First-principles data

Calculations on gadolinium oxytelluride (I4/mmm, tetragonal) with DFT-r2SCAN yield a bulk over shear modulus of 2.00, a longitudinal sound speed of 4.16 km/s, a transverse sound speed of 2.28 km/s, a mean sound speed of 2.54 km/s, a Debye temperature of 279 K and a minimum lattice thermal conductivity of 0.66 W/(m K).
Calculations on ScGaGe2 (P4/mmm) with DFT-r2SCAN (remark: metallic, and in good metals electrons carry most of the heat) yield a bulk over shear modulus of 2.78, a longitudinal sound speed of 4.55 km/s, a transverse sound speed of 2.24 km/s, a mean sound speed of 2.52 km/s, a Debye temperature of 288 K and a minimum lattice thermal conductivity of 0.74 W/(m K).
With DFT-r2SCAN, we obtain for SnZn2Zr (P4/mmm, tetragonal) (remark: metallic, and in good metals electrons carry most of the heat) a bulk over shear modulus of 1.63, a longitudinal sound speed of 4.89 km/s, a transverse sound speed of 2.84 km/s, a mean sound speed of 3.16 km/s, a Debye temperature of 358 K and a minimum lattice thermal conductivity of 0.85 W/(m K).
With r2SCAN+rVV10, we obtain for 2H-WSe2 (P63/mmc) a bulk over shear modulus of 1.37, a longitudinal sound speed of 3.36 km/s, a transverse sound speed of 2.04 km/s, a mean sound speed of 2.25 km/s, a Debye temperature of 245 K and a minimum lattice thermal conductivity of 0.55 W/(m K). Measurements on it find a Debye temperature of 235 K (polycrystal, calorimetric, relaxation calorimetry).
Calculations on CuPd3Ti2 (P4mm, tetragonal) with DFT-r2SCAN (remark: metallic, and in good metals electrons carry most of the heat) yield a bulk over shear modulus of 3.03, a longitudinal sound speed of 5.29 km/s, a transverse sound speed of 2.53 km/s, a mean sound speed of 2.85 km/s, a Debye temperature of 346 K and a minimum lattice thermal conductivity of 0.96 W/(m K).
With r2SCAN+rVV10, we obtain for cubic caesium potassium antimonide a bulk over shear modulus of 1.45, a longitudinal sound speed of 2.93 km/s, a transverse sound speed of 1.76 km/s, a mean sound speed of 1.94 km/s, a Debye temperature of 171 K and a minimum lattice thermal conductivity of 0.31 W/(m K).
With DFT-r2SCAN, we obtain for CaIr4P3 (P4/mmm) (remark: metallic, and in good metals electrons carry most of the heat) a bulk over shear modulus of 1.82, a longitudinal sound speed of 5.01 km/s, a transverse sound speed of 2.82 km/s, a mean sound speed of 3.14 km/s, a Debye temperature of 377 K and a minimum lattice thermal conductivity of 0.96 W/(m K).
With DFT-r2SCAN, we obtain for CoMn2 (Pnma, orthorhombic) (remark: metallic, and in good metals electrons carry most of the heat) a bulk over shear modulus of 1.90, a longitudinal sound speed of 5.06 km/s, a transverse sound speed of 2.81 km/s, a mean sound speed of 3.13 km/s, a Debye temperature of 400 K and a minimum lattice thermal conductivity of 1.1 W/(m K).
With DFT-r2SCAN, we obtain for CrWP (Pnma, orthorhombic) (remark: metallic, and in good metals electrons carry most of the heat) a bulk over shear modulus of 2.36, a longitudinal sound speed of 5.78 km/s, a transverse sound speed of 3.01 km/s, a mean sound speed of 3.37 km/s, a Debye temperature of 429 K and a minimum lattice thermal conductivity of 1.2 W/(m K).
Calculations on SnCu6Pd (P-6m2, hexagonal) with DFT-r2SCAN (remark: metallic, and in good metals electrons carry most of the heat) yield a bulk over shear modulus of 3.80, a longitudinal sound speed of 4.57 km/s, a transverse sound speed of 2.01 km/s, a mean sound speed of 2.27 km/s, a Debye temperature of 287 K and a minimum lattice thermal conductivity of 0.86 W/(m K).
With r2SCAN+U+rVV10, we obtain for Mn2NiO6 (C2/m, monoclinic) a bulk over shear modulus of 1.53, a longitudinal sound speed of 5.58 km/s, a transverse sound speed of 3.30 km/s, a mean sound speed of 3.65 km/s, a Debye temperature of 502 K and a minimum lattice thermal conductivity of 1.4 W/(m K).
With DFT-r2SCAN, we obtain for Ti3SiN4 (Pm-3m, cubic) (remark: metallic, and in good metals electrons carry most of the heat) a bulk over shear modulus of 1.97, a longitudinal sound speed of 9.12 km/s, a transverse sound speed of 5.02 km/s, a mean sound speed of 5.59 km/s, a Debye temperature of 788 K and a minimum lattice thermal conductivity of 2.4 W/(m K).
Calculations on AlCrSbO6 (P42nm) with r2SCAN+U yield a bulk over shear modulus of 2.12, a longitudinal sound speed of 8.34 km/s, a transverse sound speed of 4.49 km/s, a mean sound speed of 5.01 km/s, a Debye temperature of 694 K and a minimum lattice thermal conductivity of 2.1 W/(m K).
Calculations on C10H14Cu2I2N4Se2 (P2_1/c, monoclinic) with r2SCAN+rVV10 yield a bulk over shear modulus of 1.82, a longitudinal sound speed of 3.28 km/s, a transverse sound speed of 1.85 km/s, a mean sound speed of 2.05 km/s, a Debye temperature of 269 K and a minimum lattice thermal conductivity of 0.75 W/(m K).
Calculations on In4AuBa (Cmcm, orthorhombic) with DFT-r2SCAN (remark: metallic, and in good metals electrons carry most of the heat) yield a bulk over shear modulus of 1.99, a longitudinal sound speed of 3.13 km/s, a transverse sound speed of 1.72 km/s, a mean sound speed of 1.91 km/s, a Debye temperature of 190 K and a minimum lattice thermal conductivity of 0.41 W/(m K).
Calculations on As8Te9 (R-3m, rhombohedral) with r2SCAN+rVV10 (remark: metallic, and in good metals electrons carry most of the heat) yield a bulk over shear modulus of 1.63, a longitudinal sound speed of 3.34 km/s, a transverse sound speed of 1.94 km/s, a mean sound speed of 2.15 km/s, a Debye temperature of 213 K and a minimum lattice thermal conductivity of 0.44 W/(m K).
Calculations on Ga5CoEr (P4/mmm, tetragonal) with DFT-r2SCAN (remark: metallic, and in good metals electrons carry most of the heat) yield a bulk over shear modulus of 1.59, a longitudinal sound speed of 4.72 km/s, a transverse sound speed of 2.76 km/s, a mean sound speed of 3.06 km/s, a Debye temperature of 357 K and a minimum lattice thermal conductivity of 0.87 W/(m K).
Calculations on AlCuPd (Cmcm, orthorhombic) with DFT-r2SCAN (remark: metallic, and in good metals electrons carry most of the heat) yield a bulk over shear modulus of 2.84, a longitudinal sound speed of 5.44 km/s, a transverse sound speed of 2.66 km/s, a mean sound speed of 2.99 km/s, a Debye temperature of 376 K and a minimum lattice thermal conductivity of 1.1 W/(m K).
Calculations on MnYSi2 (Cmcm, orthorhombic) with DFT-r2SCAN (remark: metallic, and in good metals electrons carry most of the heat) yield a bulk over shear modulus of 1.52, a longitudinal sound speed of 6.76 km/s, a transverse sound speed of 4.00 km/s, a mean sound speed of 4.43 km/s, a Debye temperature of 515 K and a minimum lattice thermal conductivity of 1.3 W/(m K).
With r2SCAN+rVV10, we obtain for Sn4PSe3 (I4/mmm, tetragonal) (remark: metallic, and in good metals electrons carry most of the heat) a bulk over shear modulus of 2.22, a longitudinal sound speed of 3.99 km/s, a transverse sound speed of 2.12 km/s, a mean sound speed of 2.37 km/s, a Debye temperature of 240 K and a minimum lattice thermal conductivity of 0.53 W/(m K).
Calculations on MoNiRu (P21/m) with DFT-r2SCAN (remark: metallic, and in good metals electrons carry most of the heat) yield a bulk over shear modulus of 2.56, a longitudinal sound speed of 6.29 km/s, a transverse sound speed of 3.19 km/s, a mean sound speed of 3.57 km/s, a Debye temperature of 450 K and a minimum lattice thermal conductivity of 1.3 W/(m K).
Calculations on Mn4Be3Si3O12Te (P-43n, cubic) with r2SCAN+U yield a bulk over shear modulus of 2.63, a longitudinal sound speed of 7.10 km/s, a transverse sound speed of 3.57 km/s, a mean sound speed of 4.00 km/s, a Debye temperature of 506 K and a minimum lattice thermal conductivity of 1.4 W/(m K).
With DFT-r2SCAN, we obtain for Al2PtLaSi (I4mm, tetragonal) (remark: metallic, and in good metals electrons carry most of the heat) a bulk over shear modulus of 1.65, a longitudinal sound speed of 5.22 km/s, a transverse sound speed of 3.02 km/s, a mean sound speed of 3.35 km/s, a Debye temperature of 371 K and a minimum lattice thermal conductivity of 0.86 W/(m K).
With DFT-r2SCAN, we obtain for V3MoGa2C2 (P3m1) (remark: metallic, and in good metals electrons carry most of the heat) a bulk over shear modulus of 1.53, a longitudinal sound speed of 7.16 km/s, a transverse sound speed of 4.23 km/s, a mean sound speed of 4.69 km/s, a Debye temperature of 607 K and a minimum lattice thermal conductivity of 1.6 W/(m K).
With DFT-r2SCAN, we obtain for Zr4TiCu (P4/mmm) (remark: metallic, and in good metals electrons carry most of the heat) a bulk over shear modulus of 2.87, a longitudinal sound speed of 4.71 km/s, a transverse sound speed of 2.30 km/s, a mean sound speed of 2.58 km/s, a Debye temperature of 281 K and a minimum lattice thermal conductivity of 0.69 W/(m K).
With r2SCAN+U, we obtain for CaMn3O13P3 (P2_1/m, monoclinic) a bulk over shear modulus of 1.94, a longitudinal sound speed of 6.42 km/s, a transverse sound speed of 3.55 km/s, a mean sound speed of 3.95 km/s, a Debye temperature of 520 K and a minimum lattice thermal conductivity of 1.5 W/(m K).
Calculations on ZnCo2Zr3 (P4/mmm, tetragonal) with DFT-r2SCAN (remark: metallic, and in good metals electrons carry most of the heat) yield a bulk over shear modulus of 2.07, a longitudinal sound speed of 5.29 km/s, a transverse sound speed of 2.87 km/s, a mean sound speed of 3.20 km/s, a Debye temperature of 369 K and a minimum lattice thermal conductivity of 0.92 W/(m K).
With DFT-r2SCAN, we obtain for Zn11AgHf (C2/m, monoclinic) (remark: metallic, and in good metals electrons carry most of the heat) a bulk over shear modulus of 1.88, a longitudinal sound speed of 4.64 km/s, a transverse sound speed of 2.59 km/s, a mean sound speed of 2.88 km/s, a Debye temperature of 349 K and a minimum lattice thermal conductivity of 0.90 W/(m K).
With r2SCAN+rVV10, we obtain for Bi2NiY6 (P-62m, hexagonal) (remark: metallic, and in good metals electrons carry most of the heat) a bulk over shear modulus of 1.67, a longitudinal sound speed of 4.08 km/s, a transverse sound speed of 2.35 km/s, a mean sound speed of 2.61 km/s, a Debye temperature of 257 K and a minimum lattice thermal conductivity of 0.53 W/(m K).
Calculations on Al2CuRh (Cmme, orthorhombic) with DFT-r2SCAN (remark: metallic, and in good metals electrons carry most of the heat) yield a bulk over shear modulus of 1.71, a longitudinal sound speed of 6.69 km/s, a transverse sound speed of 3.84 km/s, a mean sound speed of 4.26 km/s, a Debye temperature of 537 K and a minimum lattice thermal conductivity of 1.4 W/(m K).
With DFT-r2SCAN, we obtain for CuRhBa3 (P2_1/m, monoclinic) (remark: metallic, and in good metals electrons carry most of the heat) a bulk over shear modulus of 1.90, a longitudinal sound speed of 2.35 km/s, a transverse sound speed of 1.31 km/s, a mean sound speed of 1.46 km/s, a Debye temperature of 130 K and a minimum lattice thermal conductivity of 0.25 W/(m K).
Calculations on AlHgCsF6 (Imma, orthorhombic) with DFT-r2SCAN yield a bulk over shear modulus of 2.03, a longitudinal sound speed of 3.58 km/s, a transverse sound speed of 1.95 km/s, a mean sound speed of 2.18 km/s, a Debye temperature of 257 K and a minimum lattice thermal conductivity of 0.66 W/(m K).